First-principles data

- PbS [P6₃/mmc]: DFT (LDA) harmonic mean of the directional hole effective masses 0.203 m0; vs experiment: PbS (Fm-3m): hole mass = 0.1 m_e (approximate)
- GaAlAsP [Pm], 1/1 SL: DFT-PBE me* 0.12 m0
- Nb3Re2 [P4/mmm]: DFT-r2SCAN heat of formation -0.3 eV/atom
- In4SnSe4 [Pa-3]: DFT-HSE06 theoretical smallest direct band-gap energy Eg,dir 1.72 eV; vs experiment: band gap = 1.6 eV (powder, diffuse reflectance UV-visible spectroscopy)
- RuIr [P3̄m1]: LDA (VWN) N(E) within ~0.2 eV of EF 0.847 states/eV per atom, mean Fermi velocity ⟨vF⟩ 5.415 10⁵ m/s
- LaSc2O4 [Cmcm]: DFT-PBE crystallographic density Dx 5.38 g/cc, energy above the lowest-energy combination of other phases 62 meV atom⁻¹, cohesive energy per atom 6.87 eV/atom, total DOS at the Fermi energy 0.24 per eV per atom
- MnCoAl2 [P4/mmm], double counting: fixed, kelvin: 600: PBEsol+DMFT at 600 K with a fixed double counting, paramagnetic paramagnetic DMFT band gap 0.0 eV, largest long-lived local moment along one axis in paramagnetic DMFT 2.4 μ_B, largest DMFT instantaneous local moment m_inst along the spin quantisation axis 2.87 μ_B
- mu-Mo₆Co₇: DFT-r2SCAN (remark: the magnetic order is undecided) maximum atomic magnetic moment μ_max 1.91 μ_B, magnetisation μ0M 0.81 T, absolute DOS spin polarization at EF 13 %, lowest energy among non-FM spin configurations, referenced to FM 3 meV per magnetic atom